Computed values

At the r2SCAN+rVV10 level, amorphous Si79H21 at 2.302 g/cm³ (remark: a learned potential made the glass; this method failed its lab check; its conductivities tend to be low) shows a vibrational thermal conductivity at 600 K in the Allen–Feldman model of 0.697 W/m-K. At the r²SCAN level, BaPdIn2Ge (space group I4mm, No. 107) shows an incompressibility of 62 GPa. At the r2SCAN+rVV10 level, C10H10Br2N2O3 (space group P-1) shows a ΔH_f of -0.24 eV/atom. At the r²SCAN level, Mg3Pd2Ga2 (space group R-3m) shows a mean atomic volume of 17.0 Å^3/atom. At the HSE06 + spin-orbit coupling level, electrons in Sr2TaO3N (space group Cmcm) shows a Seebeck coefficient α for a doping density of 1e+18/cm³ at 300 K of -482 uV/K, a Seebeck coefficient α for a doping density of 1e+19/cm³ at 300 K of -284 uV/K and a Seebeck coefficient α for a doping density of 1e+20/cm³ at 300 K of -94 uV/K. According to r²SCAN, substitutional Al on the Nb site in 2H-niobium(IV) selenide (1 out of 8) (remark: doubtful: it includes the strain energy of another functional's geometry) has a substitutional energy of 2.16 eV. At the HSE level, a random alloy of Cu2SiSe0.75S2.25 (space group Cc, No. 9) shows a calculated band gap of 2.13 eV. When YPt2 (Fd-3m) is measured, the volume is 18.34 Å³/atom (diffraction). At the r²SCAN level, YPt2 (space group Imma) shows a mean atomic volume of 20.0 Å^3/atom. According to r2SCAN+rVV10, ZnBe4Se5 (space group I-4) has a mean atomic volume of 18.0 Å^3/atom. At the HSE level, substitutional Zr on the Al site in a-O-Al-Mg (28.6 at.% Al and 14.3 at.% Mg, balance O) (averaged over sites) (remark: this method failed its lab check; a learned potential made the glass) shows a defect U_eff, charge state 0 of -0.45 eV. At the r2SCAN+rVV10 level, Na2TlPuCl8 (space group P2/m) shows an electron effective mass at 2° from [101] of 0.62 m_e, an effective mass of electrons along the crystallographic b axis of 0.68 m_e and an effective mass of electrons in the [10−1] direction of 3.0 m_e. According to r2SCAN+rVV10, ScHCl (space group R-3m) (remark: metallic, and in good metals electrons carry most of the heat) has a Pugh ratio (K/G) of 1.78, a speed of sound (longitudinal) of 4.91 km/s, a shear-wave speed c_s of 2.78 km/s, an average sound velocity of 3.09 km/s, a T_D of 371 K and a κ_ph,min of 0.95 W/m-K.